According to DFT (PBEsol), zinc-blende BP (space group F-43m) (+1.2% biaxial strain in the (001) plane) has a lowest zone-center optical phonon frequency (negative if imaginary) of 796.5 cm-1, an isotropic average of the lattice thermal conductivity tensor at 300 K of 453.3 W/(m K), a lattice thermal conductivity perpendicular to the c axis at 300 K of 453.9 W/(m K), a c-axis component of the lattice thermal conductivity tensor at 300 K of 451.9 W/(m K) and a lattice thermal conductivity (κxx + κyy + κzz)/3 at 300 K with one isotope per element of 503.0 W/(m K). In the lab, unstrained BP (F-43m) shows a thermal conductivity of 350 W/(m K) (300 K). In the lab, unstrained BP (cubic, F-43m) shows a thermal conductivity of 500 W/(m K) (298 K).
According to DFT (PBEsol), OsO2 (space group P42/mnm) (+3% biaxial strain in the (001) plane) has a lowest zone-center optical phonon frequency (negative if imaginary) of 155.9 cm-1.
At the EAM (force field) level, β′-MgAg (+3% isotropic strain within the (001) plane) shows a lowest zone-center optical phonon frequency (negative if imaginary) of 214.9 cm-1.
At the PET-OMat-S (machine-learned potential) level, hexagonal magnesium diboride (P = 10 GPa) shows a lowest zone-center optical phonon frequency (negative if imaginary) of 359.2 cm-1.
At the rev-vdW-DF2 level, h-boron nitride (+1% isotropic strain within the (0001) plane) shows a lowest zone-center optical phonon frequency (negative if imaginary) of 38.00 cm-1.
According to DFT (PBEsol), Al1 As1 B2 P2 (space group I-4m2) has a lowest zone-center optical phonon frequency (negative if imaginary) of 143.1 cm-1.
At the DFT (PBEsol) level, 2H-SiC (space group P63mc) (-0.5% uniaxial strain along [0001]) shows a lowest zone-center optical phonon frequency (negative if imaginary) of 253.1 cm-1.
At the DFT (PBEsol) level, Mg2SiO4 (space group Fd-3m) (+0.8% uniaxial strain along [001]) shows a lowest zone-center optical phonon frequency (negative if imaginary) of 198.0 cm-1, an isotropic average of the lattice thermal conductivity tensor at 300 K of 30.04 W/(m K), a lattice thermal conductivity perpendicular to the c axis at 300 K of 30.45 W/(m K), a c-axis component of the lattice thermal conductivity tensor at 300 K of 29.22 W/(m K) and a lattice thermal conductivity (κxx + κyy + κzz)/3 at 300 K with one isotope per element of 30.90 W/(m K). Experimentally, unstrained Mg2SiO4 (forsterite, Pnma) has a thermal conductivity of 5.03 W/(m K) (293 K) and a thermal conductivity of 3.3 W/(m K) (ceramic).